rubidium holmium yttrium oxide (Rb2HoYO4) (P-3m1, #164)
functional: HSE06
remark: 4f levels left out
theoretical least direct gap: 5.36 eV

Lu6WO12 (R-3)
functional: HSE06
theoretical least direct gap: 4.37 eV

TlHgPF6 (Cm, #8)
functional: HSE06
theoretical least direct gap: 3.95 eV
theoretical band gap with spin-orbit coupling: 2.49 eV
theoretical least direct gap with spin-orbit coupling: 3.39 eV

RbAg2TiF8 (P-1)
functional: HSE06
theoretical least direct gap: 1.15 eV

ytterbium vanadium oxide (YbVO4) (I4_1/amd, #141)
functional: HSE06+D3
theoretical least direct gap: 4.62 eV
observed: optical gap 3.79 eV (at an unstated temperature, by optical absorption, on a single crystal)

sodium calcium iodide (Na2Ca3I8) (C2/m, #12)
functional: r2SCAN+rVV10
theoretical least direct gap: 4.26 eV
theoretical band gap with spin-orbit coupling: 3.94 eV

lanthanum zinc platinum oxide (La2ZnPtO6) (R-3, #148)
functional: HSE06
theoretical least direct gap: 3.45 eV
theoretical band gap with spin-orbit coupling: 3.46 eV
theoretical least direct gap with spin-orbit coupling: 3.46 eV

ZnTaO3F (P-1, #2)
functional: r2SCAN
theoretical least direct gap: 4.91 eV
theoretical band gap with spin-orbit coupling: 4.72 eV

Rb2SrThO4 (P2/m)
functional: r2SCAN
theoretical least direct gap: 3.62 eV
theoretical band gap with spin-orbit coupling: 3.51 eV

zinc blende InP (F-43m, #216)
functional: GW (G0W0@r2SCAN)
theoretical least direct gap: 1.45 eV
quasiparticle weight at valence top: 0.76
quasiparticle weight at conduction bottom: 0.79
theoretical band gap with spin-orbit coupling: 1.42 eV
theoretical least direct gap with spin-orbit coupling: 1.42 eV
observed: band gap 1.41 eV, band gap 1.34 eV (zincblende, 300 K)

nickel gallium chromium oxide (NiGaCrO4) (Imma, #74)
functional: HSE06
theoretical least direct gap: 3.98 eV

strontium gallium selenide (SrGa4Se7) (Pmn2_1, #31)
functional: HSE06
theoretical least direct gap: 2.76 eV

Pb4Pt2Sb2O13 (Imm2, #44)
functional: HSE06
theoretical least direct gap: 1.34 eV
theoretical band gap with spin-orbit coupling: 1.20 eV
theoretical least direct gap with spin-orbit coupling: 1.20 eV

MgNiAs2O7 (P2_1/c, #14)
functional: HSE06
theoretical least direct gap: 4.79 eV

strontium oxide (SrO2) (I4/mmm, #139)
functional: PBE0
theoretical least direct gap: 5.35 eV
theoretical band gap with spin-orbit coupling: 5.33 eV
density: 4.75 g/cm³
energy above competing phases: 26 meV/atom
observed: density 4.71 g/cm³ (tetragonal, X-ray density)

copper cobalt fluoride (Cu3CoF8) (P1, #1)
functional: HSE06
theoretical least direct gap: 2.89 eV